DFT results

Sc2InAlN4 [P4mm], (110) surface, 11.1 Å film; HISS; theoretical smallest direct gap 2.530 eV
BeO [P42/mnm]; HSE06@PBE; theoretical smallest direct gap 9.087 eV; vs experiment: BeO (wurtzite, P63mc): band gap = 10.59 eV
rhombohedral BeMg₃S₂Se₂ [R3m], -2.25% (101̄0) biaxial strain; HSE06; theoretical smallest direct gap 3.522 eV; hole mass (harmonic mean over directions) 0.634 m_e; energy relative to the unstrained cell 3.173 meV/atom; mean in-plane stress, positive in tension -0.601 GPa
orthorhombic ordered Mg₀.₅Zn₀.₅Te [Pmc2₁]; LDA; theoretical smallest direct gap 1.619 eV
trigonal K₂PbCl₆ [P3̄m1]; PBEsol; theoretical smallest direct gap 1.133 eV
monoclinic BiSb₅SeTe₈ [Cm], atomically thin sheet, 2-layer slab; rVV10; theoretical smallest direct gap 0.396 eV
InGa2AlO6 [R-3], at 5 GPa; HSE06; theoretical smallest direct gap 4.800 eV
hexagonal BN, +4.5% [11̄00]/[0001] shear strain; rev-vdW-DF2; theoretical smallest direct gap 4.405 eV; vs experiment: BN (hexagonal (layered), P63/mmc): smallest direct gap = 6.42 eV (film, 300 K, photocurrent excitation spectroscopy)
rhombohedral PbB₂SnO₆ [R3̄]; HSE06; theoretical smallest direct gap 5.619 eV; hole mass (harmonic mean over directions) 1.778 m_e; shear modulus (Hill average) 50.56 GPa; Young's modulus (Hill average) 132.9 GPa; elastic constant C11 254.2 GPa; elastic constant C12 90.65 GPa
tetragonal Sr₄Pb₃O₁₀ [I4/mmm], keeping the Sr₄Sn₃O₁₀ lattice; mTASK; theoretical smallest direct gap 2.066 eV
tetragonal GeSi₂ [I4̄m2], +1.2% uniaxial strain parallel to [001]; r2SCAN; theoretical smallest direct gap 0.850 eV
orthorhombic ordered Mo₀.₂₅W₀.₇₅Te₂ [Imm2], -2% (010) biaxial strain; rev-vdW-DF2; theoretical smallest direct gap 0.870 eV
Ge3Sn2S2Te3 [R3m]; B1WC; theoretical smallest direct gap 0.942 eV
B1 MgSe, under an applied pressure of 4.5 GPa; HSE06; theoretical smallest direct gap 4.014 eV; vs experiment: MgSe (zinc blende, F-43m) at ambient pressure: band gap = 4.05 eV (300 K)
rhombohedral Ge₆SnTe₈ [R3̄]; r2SCAN0; theoretical smallest direct gap 1.150 eV
monoclinic Cu₂HgSiSeS₂Te [Cm], -1% uniaxial strain parallel to [100]; r2SCAN; theoretical smallest direct gap 0.538 eV
rhombohedral BS; HSE06; theoretical smallest direct gap 4.290 eV
hexagonal Zr₂N₂Se [P6₃/mmc], under an applied pressure of 8 GPa; HISS; theoretical smallest direct gap 3.016 eV
Mg2In2O5 [R3m], +1.5% uniaxial strain along [0001]; PBEsol+D3(BJ); theoretical smallest direct gap 1.576 eV
monoclinic Ca₂TiSnPN₃ [Pm]; HSEsol; theoretical smallest direct gap 0.856 eV
monoclinic BaBi₂O₄ [C2/m], +1.2% (100) biaxial strain; RS-DDH; theoretical smallest direct gap 4.241 eV
SnZrI6 [R-3]; HSE12s; theoretical smallest direct gap 1.933 eV
RaBaSe2 [R-3m], on the lattice of RaSrSe2; DD-r2SCANH; theoretical smallest direct gap 3.574 eV
monoclinic InGa₅Te₃Se₃ [Cm], atomically thin sheet, 1-layer-thick film; HSE06+D3; theoretical smallest direct gap 2.390 eV
trigonal InGa₃P₃Sb [P3m1], +1.6% biaxial strain in (112̄0), no Poisson relaxation; HSEsol+SOC (remark: doubtful: the gap is so narrow that the bands may be crossed or inverted); theoretical smallest direct gap 0.092 eV
tetragonal ordered Sc₀.₅Ga₀.₅N [P4/nmm], keeping the ScInN₂ lattice; r2SCAN; theoretical smallest direct gap 1.150 eV
Al2S2Se [Imm2], on the lattice of Ga2S2Se; r2SCANh; theoretical smallest direct gap 2.233 eV
monoclinic Li₄SeO₅ [C2/c], (001) surface plane, 15.5 Å thin film; HSE12s; theoretical smallest direct gap 5.464 eV
HfSTe [R-3m]; HSE06; theoretical smallest direct gap 1.105 eV
tetragonal Cu₂InAlS₄ [I4̄2m], -4.5% uniaxial strain parallel to [001]; mBEEF; theoretical smallest direct gap 0.974 eV
moganite (SiO₂) [C2/c], +1.5% biaxial strain in (010), no Poisson relaxation; r2SCAN; theoretical smallest direct gap 6.663 eV; vs experiment: unstrained SiO2 (P42/mnm): optical gap = 8.75 eV (single crystal, 290 K, optical absorption threshold)
trigonal BaVPO₆ [P312], keeping the BaVAsO₆ lattice; evGW0@PBEsol; theoretical smallest direct gap 3.623 eV